[r²SCAN] Y3Ni4B4C3 in I4/mmm, (103) surface, ending in half a plane of Y over Y and Ni: outward displacement of the outermost Y atoms relative to the slab centre = -0.26 Å
[r²SCAN] MgHfAu2 in P4/mmm: principal EFG component Vzz at the Mg site = 0.25 ×10²¹ V/m², η of the EFG at Mg = 0.00, magnitude of the Mg quadrupole coupling constant = 1.18 MHz, maximum magnesium nuclear quadrupole resonance (NQR) frequency = 0.354 MHz, η of the EFG at Hf = 0.00
[r²SCAN] Zr5Ga2C3 in R-3m: unscreened Drude ħω_p = 3.73 eV, minimum unscreened plasma energy over polarizations = 1.70 eV, lowest plasmon energy = 17.30 eV, total solar absorptance of an opaque surface = 49 %, T_lum (film thickness 10 nm) = 28 %, spectral width of the hyperbolic regime = 0.00 eV
[r2SCAN with HSE06 band edges] Ag2Al2SeS3 in C2, Se on Al's site, in the growth that favours it most: formation energy in the +2 charge state with the Fermi level at the valence band maximum = 2.00 eV, formation energy in the +1 charge state with the Fermi level at the valence band maximum = 1.53 eV, formation energy in the 0 charge state with the Fermi level at the valence band maximum = 2.47 eV, formation energy in the -1 charge state with the Fermi level at the valence band maximum = 3.87 eV, formation energy in the -2 charge state with the Fermi level at the valence band maximum = 6.54 eV, formation energy in the -3 charge state with the Fermi level at the valence band maximum = 9.22 eV
[r²SCAN] Ti4C2Se in Cmcm: imaginary dielectric function ε2 (interband only) at 0.5 eV = 54, imaginary dielectric function ε2 (interband only) at 0.75 eV = 50, imaginary dielectric function ε2 (interband only) at 1 eV = 37, imaginary dielectric function ε2 (interband only) at 1.25 eV = 26, imaginary dielectric function ε2 (interband only) at 1.5 eV = 20, imaginary dielectric function ε2 (interband only) at 2 eV = 17
[HSE] MgVO3 in Cmcm, biaxial ε∥ = +1.6%, (100) plane: distance from vanadium to the furthest atom in its first coordination sphere = 1.639 Å, ε⊥ (normal to the (100) plane) = -0.717 %
[LDA] Sr4Ag4AsPBi2 in P3m1, (2,2) superlattice (remark: doubtful: it includes the strain energy of another functional's geometry): E_f = -0.7 eV atom⁻¹
[r2SCAN+U] cobalt antimonate in P321: average volume per atom = 11 Å³ per atom; vs experimental value: CoSb2O6 (P42/mnm): volume = 11.14 Å³/atom (diffraction)